First-principles data

Q: What does DFT (r2SCAN) give for Ti3Fe2In (P4/mmm)?
A: The 450 nm reflectance is 47 %, the 550 nm reflectance is 52 %, the 633 nm reflectance is 55 % and the 650 nm reflectance is 56 %.

Q: What does DFT (r2SCAN) give for SrCaZnP2 (Cmc2_1) (temp. 300 K)?
A: The lattice thermal conductivity along the a axis is 4.3 W/(m K), the lattice thermal conductivity κ_l in the b direction is 2.4 W/(m K) and the lattice thermal conductivity along [001] is 2.9 W/(m K).

Q: What does DFT (r2SCAN) give for Zr2CoAl3 (P6_3/mmc)?
A: The CIELAB lightness L* is 78, the a* is -1, the CIELAB yellow-blue coordinate b* is 3 and the CIELAB chroma C* is 3.

Task: estimate the r2SCAN+rVV10 result for Sr4SbPO (I4mm).
Answer: average net Bader charge per Sr atom 1.42 e, average net Bader charge per Sb atom -2.07 e, average net Bader charge per P atom -2.09 e and average net Bader charge per O atom -1.53 e

Task: estimate the r2SCAN+rVV10 result for Mg2HgTe3 (Imm2) (temperature: 300, grain: 20).
Answer: c-axis lattice thermal conductivity at room temperature from the Boltzmann transport equation with r2SCAN 1.53 W/(m K)

Q: What does DFT (r2SCAN) give for LaRhIn (P-62m)?
A: The volume-specific absorption cross-section σ_abs/V of a small sphere in H₂O (400–700 nm) is 16 μm²/μm³ and the volume-specific absorption cross-section σ_abs/V of a small sphere in H₂O (700–1350 nm) is 6.9 μm²/μm³.

Q: What does hybrid DFT (HSE06) give for TaNiAl (P-6m2) (on the lattice of TaNiGa)?
A: The magnetization M is 0.1 μB/atom.

Q: What does vdW-DF give for CoAuSn2 (P-3m1)?
A: The mean atomic volume is 21 Å^3/atom.

Q: What does DFT (r2SCAN) give for MgSi (Cmcm) (no spin)?
A: The E_form is 0.1 eV per atom.

Task: estimate the DFT (r2SCAN) result for ThIrGa (P-62m).
Answer: real relative permittivity (n² − k²) at 633 nm 2.1 and dielectric loss factor ε″ at 633 nm wavelength 20

Q: What does SevenNet-0 (machine-learned potential) give for Ta2NbWGe2Si6 (I4mm)?
A: The mean atomic volume is 15 Å^3/atom.

Task: estimate the DFT (r2SCAN) result for HfMoCu (P4/nmm).
Answer: average net Bader charge per Hf atom 1.28 e, average net Bader charge per Mo atom -0.58 e and average net Bader charge per Cu atom -0.70 e

Task: estimate the hybrid DFT (HSE06) result for LaRhAs (I4_1md).
Answer: E_form -1.4 eV per atom

Q: What does r2SCAN+U give for CuGe7V16O48 (P-1) (remark: the magnetic order is undecided)?
A: The highest magnetic moment on any atom is 0.81 μB and the magnetization is 0.20 T.

Q: What does DFT (r2SCAN) give for BaAsF5 (Pbcm)?
A: The u_rms(Ba) along a at 298 K is 0.110 Å, the rms displacement of Ba along the b axis at 298 K is 0.108 Å, the rms vibrational amplitude of barium in the c direction at 298 K is 0.098 Å, the u_rms(As) along a at 298 K is 0.127 Å, the rms displacement of As along the b axis at 298 K is 0.130 Å and the rms vibrational amplitude of arsenic in the c direction at 298 K is 0.095 Å.

Task: estimate the DFT (r2SCAN) result for Zr6MnGe2 (P-62m).
Answer: N_4d(E_F) of Zr in states/(eV·Zr atom) 1.01, N_3d(E_F) of Mn in states/(eV·Mn atom) 0.48, N_4s(E_F) of Ge in states/(eV·Ge atom) 0.008 and N_4p(E_F) of Ge in states/(eV·Ge atom) 0.14

Q: What does DFT-PBEsol give for NiHgF6 (R-3)?
A: The E_form is -1.5 eV per atom.

Task: estimate the r2SCAN+rVV10 result for C4H6N4O (P21/c).
Answer: O-site V_zz -12.4 ×10²¹ V/m², EFG asymmetry parameter η at the O site 0.85, O quadrupolar coupling magnitude 7.65 MHz and position of the highest-frequency peak in the oxygen NQR spectrum 2.07 MHz

Q: What does DFT (r2SCAN) give for CaLa4Zn (P4/mmm)?
A: The stiffness coefficient c11 is 51.1 GPa, the stiffness coefficient c12 is 8.5 GPa, the stiffness coefficient c13 is 20.0 GPa, the stiffness coefficient c33 is 34.7 GPa, the stiffness coefficient c44 is 24.1 GPa and the stiffness coefficient c66 is 12.8 GPa.

Q: What does DFT (r2SCAN) give for La2Pd3ZnSn4 (P-4m2)?
A: The hyperbolic bandwidth is 0.00 eV and the avg. Im ε_inter for λ from 800 to 2500 nm is 24.

Q: What does hybrid DFT (HSE06) give for the Cu 2p3/2 core level of BaYCuSe3 (Cmcm)?
A: The E_B referred to the valence-band maximum (VBM) is 929.70 eV.

Q: What does DFT (r2SCAN) give for NiSi (C2/m)?
A: The mean atomic volume is 12 Å^3/atom.
When NiSi (Pnma) is measured, the volume is 12.09 Å³/atom (diffraction).

Task: estimate the DFT (r2SCAN) result for YbMg2 (P63/mmc).
Answer: nearest-neighbour spacing d(Mg–Mg) 3.01 Å and shortest Yb–Mg bond length 3.55 Å

Task: estimate the DFT (r2SCAN) result for the (001) surface of TiAu2 (I4/mmm) (ending in Au over Ti).
Answer: workfunction 5.0 eV